Simulation summary

CsAuO (I4/mmm, no. 139); HSE06; computed E<sub>g</sub>^dir: 2.481 eV; arithmetic mean of the Voigt and Reuss shear moduli: 9.32 GPa; E<sub>VRH</sub>: 24.76 GPa; elastic stiffness coefficient c<sub>11</sub>: 41.85 GPa; elastic stiffness coefficient c<sub>12</sub>: 16.21 GPa; elastic stiffness coefficient c<sub>13</sub>: 14.75 GPa
Cu<sub>2</sub>InScO<sub>4</sub> (P2/m, no. 10); DD-r2SCANH; computed E<sub>g</sub>^dir: 3.175 eV
Hf2SnS3Se3 (P3m1); rVV10; computed E<sub>g</sub>^dir: 0.900 eV
C<sub>10</sub>H<sub>2</sub>Br<sub>2</sub>O<sub>2</sub>S<sub>2</sub> (C2/c, no. 15); HSE06+D3; computed E<sub>g</sub>^dir: 1.779 eV; orientationally averaged effective hole mass (harmonic average): 2.379 mₑ
MgAgAs-type TiPtGe, -1% uniaxial strain along [001]; SOGGA11; computed E<sub>g</sub>^dir: 1.756 eV
titanium trisulfide (TiS<sub>3</sub>) (P2<sub>1</sub>/m, no. 11), +3.6% shear strain between [100] and [010]; MGGAC; computed E<sub>g</sub>^dir: 0.597 eV [experiment: unstrained TiS3 (P21/m): band gap = 0.9 eV (77 K, photocurrent spectroscopy)]
HP3-silicon disulfide; LC-ωPBE; computed E<sub>g</sub>^dir: 9.265 eV
LiNbO3-type zinc metagermanate (R3c, no. 161), -2.4% biaxial strain in the (11-20) plane, other dimensions held; PBEsol; computed E<sub>g</sub>^dir: 2.083 eV
C<sub>18</sub>H<sub>10</sub>Cl<sub>2</sub>P<sub>2</sub> (P2<sub>1</sub>/c, no. 14); HSE06+D3; computed E<sub>g</sub>^dir: 3.459 eV; orientationally averaged effective hole mass (harmonic average): 8.055 mₑ
SrCa2As2 (P-3m1); PBEsol; computed E<sub>g</sub>^dir: 1.735 eV
Ba<sub>2</sub>HfSTe<sub>2</sub>Se (Immm, no. 71), +1.6% biaxial strain in the (010) plane, other dimensions held; HLE16; computed E<sub>g</sub>^dir: 0.611 eV
AgGaSe<sub>2</sub>O<sub>8</sub> (C2/m, no. 12), on the lattice of AgInSe2O8; LDA; computed E<sub>g</sub>^dir: 1.182 eV
anatase (titania), -0.8% uniaxial strain along [001]; DD-RSH-CAM; computed E<sub>g</sub>^dir: 5.028 eV [experiment: unstrained TiO2 (anatase, I41/amd): smallest direct gap = 3.98 eV (experiment quoted from earlier work)]
NaLiPb<sub>2</sub>S<sub>3</sub> (Cm, no. 8); HSE12s+SOC; computed E<sub>g</sub>^dir: 1.701 eV; orientationally averaged effective hole mass (harmonic average): 1.436 mₑ
Sr<sub>2</sub>UCdO<sub>6</sub> (Fm-3m, no. 225); HSE06; computed E<sub>g</sub>^dir: 3.712 eV
Sr<sub>3</sub>Se<sub>2</sub>Te (P-3m1, no. 164); PBEsol; computed E<sub>g</sub>^dir: 2.216 eV
HfZr<sub>2</sub>TiO<sub>8</sub> (P-42m, no. 111), -0.5% biaxial strain in the (100) plane; HSE06; computed E<sub>g</sub>^dir: 5.145 eV
Al<sub>8</sub>GaInAs<sub>4</sub>P<sub>6</sub> (Pm), +1.5% biaxial strain in the (001) plane; PBEsol; computed E<sub>g</sub>^dir: 1.313 eV
Cs<sub>2</sub>AuCuTe<sub>2</sub> (C2/m, no. 12); SCAN; computed E<sub>g</sub>^dir: 1.731 eV
half-Heusler ScRhTe; PBEsol; computed E<sub>g</sub>^dir: 0.482 eV
CaLaS<sub>2</sub>F (P4/nmm, no. 129); HSE06; computed E<sub>g</sub>^dir: 1.003 eV
BSi<sub>2</sub>P (I-42d, no. 122), on the lattice of BSi2As; LAK; computed E<sub>g</sub>^dir: 1.050 eV
Cd<sub>3</sub>Hg<sub>3</sub>SSe<sub>5</sub> (P3m1, no. 156); mTASK; computed E<sub>g</sub>^dir: 0.691 eV
ordered Ga<sub>0.5</sub>Al<sub>0.5</sub>As (I-42d, no. 122), on the lattice of GaAlP2; HSEsol; computed E<sub>g</sub>^dir: 1.795 eV
Be<sub>3</sub>Zn<sub>2</sub>SeTe<sub>4</sub> (R3m, no. 160), -0.75% uniaxial strain along [11-20]; r2SCANh; computed E<sub>g</sub>^dir: 2.244 eV
K<sub>3</sub>AsP<sub>2</sub> (C2/c, no. 15), +1.6% uniaxial strain along [100]; DD-r2SCANH; computed E<sub>g</sub>^dir: 1.612 eV
Cs2NaLi2Br5 (P1), -1.5% uniaxial strain along [100]; evGW0@r2SCAN; computed E<sub>g</sub>^dir: 7.128 eV
germanium(IV) sulfide (GeS<sub>2</sub>) (I-42d, no. 122), +2.4% biaxial strain in the (110) plane; HSE06; computed E<sub>g</sub>^dir: 3.822 eV; strain energy per atom: 3.927 meV per atom; average in-plane stress (tensile positive): 1.052 GPa
C<sub>46</sub>H<sub>26</sub>Br<sub>6</sub>N<sub>8</sub>O<sub>12</sub> (P-1, no. 2); SOGGA; computed E<sub>g</sub>^dir: 1.316 eV
KNa<sub>2</sub>CuO<sub>2</sub> (I4/mmm, no. 139); LC-ωPBE; computed E<sub>g</sub>^dir: 9.017 eV
Ba3In2O6 (I4/mmm), +1% uniaxial strain along [110]; MS1; computed E<sub>g</sub>^dir: 1.794 eV
Cs<sub>5</sub>AuO<sub>2</sub>Se (P4/mmm, no. 123), on the lattice of Cs5AuO2Te; HSE06; computed E<sub>g</sub>^dir: 2.263 eV